DFT results

| crystal | space group | theory | remark | formation energy [eV per atom] | experiment |
|---|---|---|---|---|---|
| In2Pb | Fm-3m | PBEsol | - | 0.14 | - |
| I6 Li3 Lu1 | No. 5 | r2SCAN+rVV10 | - | -1.43 | - |
| TlCeGeS4 | P-1 | r2SCAN+rVV10 | - | -1.19 | - |
| Cs3 S4 Ta1 | No. 217 | PET-OMat-S (machine-learned potential) | - | -1.28 | - |
| In1 La1 Pd1 Rh1 | No. 187 | r2SCAN | - | -0.76 | - |
| Nb1 Ni1 Ru1 Si3 | No. 160 | r2SCAN | - | -0.38 | - |
| Ca2 S1 Te4 Zn3 | No. 160 | PBEsol+D3 | - | -0.76 | - |
| BaLa2FeO6 | R-3 | PBEsol | - | -2.61 | - |
| As1 Ge3 La2 Pt4 | No. 115 | r2SCAN | - | -1.02 | - |
| In4 S7 Se1 | No. 8 | rVV10 | - | -0.50 | - |
| Hf4 N4 Nb1 | No. 87 | r2SCAN | - | -1.75 | - |
| berthierite (FeSb$_{2}$S$_{4}$) | - | r2SCAN | - | -0.34 | formation enthalpy = -256.2 kJ/mol (298.15 K, critical compilation of equilibrium and calorimetric data) |
| C6 Ti5 V1 | No. 12 | r2SCAN | - | -0.91 | - |
| Ca6MgAl2 | Immm | r2SCAN | - | -0.13 | - |
| C3 Nb1 Ta3 W2 | No. 156 | SCAN | doubtful: it includes the strain energy of another functional's geometry | -0.39 | - |
| Ru4 Sn6 Y1 | No. 121 | r2SCAN | - | -0.34 | - |
| O4 Pd1 Sb1 | No. 109 | r2SCAN | - | -1.05 | - |
| Ag14 Cu1 Pd1 | No. 38 | r2SCAN | - | 0.01 | - |
| As1 In3 Sb2 | No. 22 | r2SCAN+SOC | doubtful: it includes the strain energy of another functional's geometry | -0.02 | - |
| NaSnN | P63mc | r2SCAN+rVV10 | - | -0.23 | - |
| K1 P3 | No. 140 | MACE-MPA-0 (machine-learned potential) | - | 0.20 | - |
| C1 Mg1 Ti2 | No. 160 | r2SCAN | - | -0.57 | - |
| ZnScNpO6 | P-31c | r2SCAN | - | -2.67 | - |
| Co3 Ga2 Ti1 | No. 164 | r2SCAN | - | -0.39 | - |
| Pt1 Te3 | No. 123 | PET-OMAD-S (machine-learned potential) | - | 0.06 | - |
| C35H27N3O2 | C2 | r2SCAN+rVV10 | - | -0.02 | - |
| Cl2 K5 O2 | No. 12 | r2SCAN+rVV10 | - | -1.61 | - |
| As3 La4 | No. 220 | r2SCAN+rVV10 | - | -1.55 | - |
| Ba4 Ir2 O9 | No. 150 | r2SCAN | - | -2.10 | - |
| F1 O2 Ta1 | No. 127 | r2SCAN | - | -3.23 | - |
| KZr2Te4 | C2/m | r2SCAN+rVV10 | - | -1.14 | - |
| alpha-Zn$_{2}$V$_{2}$O$_{7}$ | - | r2SCANh | - | -2.26 | - |